Computed values

We ran r²SCAN with HSE06 band edges on S_N in calcium magnesium nitride [P-3m1] (in the growth environment that most promotes this defect) (remark: further charges may be stable) and found that its energy of defect formation with the Fermi level at the gap centre is 1.57 eV.
When BiAg4Mg [F-43m] is calculated with r2SCAN, the interband contribution to ε2 at 0.5 eV is 57, the interband contribution to ε2 at 0.75 eV is 25, the interband contribution to ε2 at 1 eV is 20, the interband contribution to ε2 at 1.25 eV is 26, the interband contribution to ε2 at 1.5 eV is 31 and the interband contribution to ε2 at 2 eV is 26.
We ran r2SCAN on Ir3RuO8 [Immm] and found that its phonon band centre is 437 cm^-1, its Debye temperature from the first moment of the phonon density of states is 838 K, its width of the largest phonon bandgap is 81 cm^-1, its zero-point energy (ZPE) is 81.3 meV per atom and its specific heat capacity at constant volume cV (T = 298 K) is 0.255 kJ/(kg K).
We ran r2SCAN on Cd3MgS3Se [P3m1] (external pressure of 1 GPa) and found that its calculated bandgap is 1.6 eV.
When Pt6Rh2Ni3 [P-1] is calculated with r2SCAN, the local magnetic moment on Rh is 1.02 Bohr magnetons.
When TlNa3Rb2I6 [C2/m] is calculated with r²SCAN+rVV10, the atomic volume is 39 Å³/atom.
When amorphous Ge–As–Sb–Se (26 at.% Ge, 17 at.% As, 13 at.% Sb and 44 at.% Se) is calculated with r²SCAN+rVV10 (remark: a learned potential made the glass; its conductivities tend to be high), the Cahill-Pohl lower limit to the thermal conductivity at 300 K is 0.32 W m⁻¹ K⁻¹, the Cahill-Pohl minimum thermal conductivity at high temperature is 0.32 W m⁻¹ K⁻¹, the longitudinal speed of sound is 2.56 km/s and the transverse acoustic velocity is 1.42 km/s.
When SnGe2Si2 [Imm2] (+1.5% uniaxial strain along [100]) is calculated with r2SCAN (remark: doubtful: the gap is so narrow that the bands may be crossed or inverted), the calculated minimum direct energy gap is 0.090 eV.
When RuCo4Nb [F-43m] is calculated with r2SCAN, the incompressibility is 230 GPa.
When YOBr on BiOBr is calculated with r²SCAN+rVV10 with HSE06 band edges, the conduction band offset ΔEc (positive if lower in BiOBr) is 2.71 eV.
We ran rev-vdW-DF2 on niobium disulphide [P-6m2] and found that its mean density of states in a window of roughly ±0.4 eV centred on EF is 0.711 states/eV per atom.
When a copper contact on In2AsP(110) is calculated with r2SCAN, the interfacial energy per unit area (γ_int) is 0.969 J/m2.
When SnTiZr2 [P4/mmm] is calculated with r2SCAN, the principal component of the electric field gradient at the zirconium site is -6.77 ×10²¹ V/m², the Zr quadrupolar asymmetry parameter ηQ is 0.49, the Zr NQCC (absolute value) is 28.8 MHz, the max. NQR freq. (Zr) is 8.29 MHz, the principal component of the electric field gradient at the titanium site is -2.61 ×10²¹ V/m² and the Ti quadrupolar asymmetry parameter ηQ is 0.00.
When M-type hexaferrite barium ferrite is calculated with rVV10, the atomic volume is 10 Å³/atom. Experiment gives it a volume of 10.55 Å³/atom (diffraction).
When YTlSe4 [I4/mcm] is calculated with r²SCAN+rVV10, the density ρ is 6.36 g/cm³, the energy relative to competing phases is 10 meV per atom and the energy of cohesion is 3.98 eV/atom.
We ran r²SCAN+U on CoRuF6 [P1] and found that its stiffness matrix element C45 is -1.6 GPa, its stiffness matrix element C46 is 0.0 GPa and its stiffness matrix element C56 is -2.1 GPa.